Calculated properties

| Crystal | Symmetry | observed | Theory | Result |
|---|---|---|---|---|
| TiO (titanium(II) oxide) | P-6m2, no. 187 | TiO (Fm-3m): volume 9.89 Å³/atom (diffraction) | DFT-PBE | atomic volume 10 Å3/atom |
| LaMnFeGe2 | I-4m2 | - | DFT-r2SCAN | mass density 6.93 g cm⁻³; signed distance to the hull of all other phases (positive above) 36 meV per atom; cohesion energy 4.45 eV/atom; total density of states (TDOS) at EF 0.20 per eV per atom |